We ran LAK on alpha-tricadmium diphosphide and found that its volume is 25 Å³/atom. In the lab, Cd3P2 (Pn-3m) shows a volume of 22.25 Å³/atom (diffraction).